Calculated properties

At the DFT-r2SCAN level, BiGeSbO6 (space group P312) shows an average LO phonon energy of 57 meV. At the r²SCAN+rVV10 level, KAlAs2 (space group P42/mnm) shows a cell volume per atom of 26.4 Å^3/atom. At the DFT-r2SCAN level, CaMgAg4 (space group Cmmm) shows a crystallographic density Dx of 6.55 g cm⁻³, an energy above the convex hull of competing phases of 23 meV per atom, an E_coh per atom of 2.75 eV per atom and a N(EF) of 0.37 per eV per atom. According to DFT-r2SCAN, Na4AsH (space group I41/a) has an E_form of -0.40 eV per atom. At the SCC-DFTB (tight binding) level, hexagonal diamond Si (at 8 gigapascals) shows a harmonic average of the effective mass of holes over crystal directions of 0.261 m0. When Si (Fd-3m) at ambient pressure is measured, the hole mass is 0.49 m_e (300 K). According to rev-vdW-DF2, monoclinic Ca₂La₂GaBr₅ (space group C2/m, no. 12) has a net magnetization of 0.00 μ_B/atom. At the DFT-r2SCAN level, tetragonal RhPtRuAl₃ (space group P4mm, no. 99) shows an intrinsic resistivity at 300 K of 8.2 micro-ohm cm. According to DFT-r2SCAN, monoclinic LiTaMoO₆ (space group Cm, no. 8) has an E_form of -2.48 eV per atom. According to VASP (PBEsol with hybrid band edges), InSe doped to 10^18.22 cm⁻³ with zinc and grown at 650 °C in 10^0 bar of hydrogen with the anion chemical potential a fraction 1 of the way from the anion-poor to the anion-rich limit has a log10 of the hole concentration in cm⁻³ of 15.44. At the DFT-PBE level, orthorhombic Pt₅Sn (space group Cmmm, no. 65) shows an E_form of -0.21 eV per atom. According to PBE+D2, AlN (uniaxially strained by +1.5% along [11-20], zero transverse strain) has a computed energy band gap of 4.01 eV. In the lab, unstrained AlN (adamantine, P63mc) shows a band gap of 6.2 eV (300 K). According to DFT-PBEsol, cubic Au₂S (space group Pn-3m, no. 224) has a cell volume per atom of 23.9 Å^3/atom. Experiment gives it a volume of 21.09 Å³/atom (diffraction). According to DFT-PBE, ScAuGe (space group P63mc) (remark: doubtful) has an electronic density of states near the Fermi level (within about 0.2 eV) of 0.182 states/eV per atom. According to r²SCAN+rVV10, Hf2Zr2Nb2C3N3 (space group Pm) has an electronic density of states near the Fermi level (within about 0.4 eV) of 0.247 states/eV per atom. At the DFT-r2SCAN level, hexagonal CeNiPt₄ (space group P-6m2, no. 187) shows a crystallographic density Dx of 15.39 g cm⁻³, an energy above the convex hull of competing phases of 35 meV per atom, an E_coh per atom of 5.94 eV per atom and a N(EF) of 1.07 per eV per atom. At the r²SCAN+U+rVV10 level, MnCr2O8 (space group P-3) shows a computed energy band gap of 1.75 eV. According to PBEsol, from the optical spectrum, cubic PdHg₂ (space group Fm-3m, no. 225) (wavelength: 633, thickness: 10) has a Drude plasma frequency of 6.87 eV. According to PBEsol+DMFT at 600 K with a fixed double counting, paramagnetic, B2 CoGa (space group Pm-3m) (double counting: fixed, kelvin: 600) has a DMFT spectral gap in the paramagnetic state of 0.0 eV, a DFT+DMFT mass enhancement factor of 1.5, a DMFT electronic specific heat coefficient per formula unit of 4.0 mJ/(mol K²), a maximum persistent local moment μ_loc (one Cartesian component, paramagnetic DMFT) of 0.2 μB and a largest equal-time local moment along one axis in DMFT of 1.38 μB. At the DFT-r2SCAN level, orthorhombic CsThBrCl₄ (space group Pnma, no. 62) shows a cell volume per atom of 38.4 Å^3/atom. According to DFT-HSE06, rhombohedral Ca₂BiNbO₆ (space group R3, no. 146) has a computed minimum direct band gap of 4.14 eV. At the r²SCAN, averaged at 300 K level, orthorhombic Cs₂AsP₂ (space group Fmmm, no. 69) shows an average effective mass of holes of 0.927 m0. At the PBE+D3(BJ) level, a 2D slab of monoclinic MoSSe (space group Pm, no. 6) (2-layer slab) shows a cleavage energy Ecl of 0.58 J/m². According to SevenNet-0 (machine-learned potential), tetragonal BaO2 (space group I4/mmm) (+2.4% biaxial strain in the (001) plane, other dimensions held) has a lowest zone-center optical phonon frequency (negative if imaginary) of 119.1 cm-1. According to DFT-PBEsol, tetragonal BaRh₂B₂ (space group I4/mmm, no. 139) (wavelength: 633, thickness: 10) has a color coordinate difference a* − b* of -3.